Crystal; Symmetry; Method; Volume [Å³ per atom]; experiment
hexagonal Ge3Sb2O9; P63/m; HSEsol; 15; volume 14.83 Å³/atom (diffraction)
orthorhombic ordered CdSe0.75S0.25; Pmn21; HSEsol; 27; -